We ran a learned potential, on a structure that the potential relaxed and DFT didn't on trigonal KCaSc4Au6Ge6 (P3) and found that its MLIP-relaxed volume (no DFT relaxation) is 19.40 Å3/atom, its ΔEf with both energy and relaxation from an ML potential instead of DFT is -0.573 eV/atom and its energy relative to competing phases from a machine-learning potential, on a geometry optimized with the potential but not with DFT is 90 meV/atom.
We ran a learned potential, on a structure that the potential relaxed and DFT didn't on monoclinic Pt2ZrSe4 (C2/m) and found that its MLIP-relaxed volume (no DFT relaxation) is 21.32 Å3/atom, its ΔEf with both energy and relaxation from an ML potential instead of DFT is -0.714 eV/atom and its energy relative to competing phases from a machine-learning potential, on a geometry optimized with the potential but not with DFT is 152 meV/atom.
When orthorhombic Ba7PtTi32O72 (Pmm2) is calculated with a learned potential, on a structure that the potential relaxed and DFT didn't, the MLIP-relaxed volume (no DFT relaxation) is 12.25 Å3/atom, the ΔEf with both energy and relaxation from an ML potential instead of DFT is -3.268 eV/atom and the energy relative to competing phases from a machine-learning potential, on a geometry optimized with the potential but not with DFT is 21 meV/atom.
We ran a learned potential, on a structure that the potential relaxed and DFT didn't on La4Ti3O12 (P-1) and found that its MLIP-relaxed volume (no DFT relaxation) is 12.91 Å3/atom, its ΔEf with both energy and relaxation from an ML potential instead of DFT is -3.623 eV/atom and its energy relative to competing phases from a machine-learning potential, on a geometry optimized with the potential but not with DFT is 52 meV/atom. In experiments on La4Ti3O12 (R-3), the volume is 12.33 Å³/atom (diffraction).
We ran a learned potential, on a structure that the potential relaxed and DFT didn't on tetragonal MoTc2Ga (P42/mmc) and found that its MLIP-relaxed volume (no DFT relaxation) is 14.38 Å3/atom, its ΔEf with both energy and relaxation from an ML potential instead of DFT is -0.126 eV/atom and its energy relative to competing phases from a machine-learning potential, on a geometry optimized with the potential but not with DFT is 65 meV/atom.